{"formula": "A-type Eu2O3", "sg": "P-3m1", "xc": "PBEsol+U", "static dielectric constant κ": 20.7, "experimental value": "Eu2O3 (cubic, Ia-3): static permittivity = 13.7 (bulk value)"}
{"formula": "Ca2SrBN3", "sg": "P4/mmm, tetragonal", "xc": "r2SCAN", "static dielectric constant κ": 15.9}
{"formula": "AgLaOSe", "sg": "P4/nmm, tetragonal", "case": "ε_[001] = +1%, uniaxial", "xc": "r²SCAN+D3(BJ)-ATM", "static dielectric constant κ": 20.9}
{"formula": "NaSnN", "sg": "P63mc", "xc": "r²SCAN and r²SCAN+rVV10", "static dielectric constant κ": 12.0}
{"formula": "langasite-type NbAl3Ca3Si2O14", "xc": "r2SCAN", "static dielectric constant κ": 15.0, "experimental value": "static permittivity = 13.28 (single crystal, in the basal plane, resonance method)"}
{"formula": "ordered In1.5Ga0.5O3", "sg": "R-3, rhombohedral", "xc": "r2SCAN", "static dielectric constant κ": 11.4}
{"formula": "alpha-samarium metaborate", "xc": "HSE06", "static dielectric constant κ": 8.6}
{"formula": "AlInSc2N4", "sg": "R3m, rhombohedral", "xc": "PBEsol", "static dielectric constant κ": 38.1}
{"formula": "wolframite-type magnesium molybdate", "xc": "revPBE", "static dielectric constant κ": 16.9, "experimental value": "MgMoO4 (C2/m): static permittivity = 7.07 (ceramic, microwave frequency)"}
{"formula": "dolomite-type SrSnB2O6", "xc": "r2SCAN", "static dielectric constant κ": 8.9}
{"formula": "BiLaCaSrO6", "sg": "Pc, monoclinic", "xc": "r²SCANh", "static dielectric constant κ": 18.4}
{"formula": "NaAgLiRhH6", "sg": "F-43m", "xc": "r2SCAN", "static dielectric constant κ": 13.6}
{"formula": "β-bismuth monoiodide", "xc": "r²SCAN and r²SCAN+rVV10", "static dielectric constant κ": 16.8}
{"formula": "BeCdTe2", "sg": "P-4m2, tetragonal", "xc": "r²SCAN and r²SCAN+rVV10", "static dielectric constant κ": 9.9}
{"formula": "PtCuLa4Ba2O10", "sg": "Cmmm, orthorhombic", "xc": "r²SCAN and HSE06", "static dielectric constant κ": 27.7}
{"formula": "TaMnLaSrO6", "sg": "Pc, monoclinic", "xc": "r²SCAN+U and HSE06", "static dielectric constant κ": 27.3}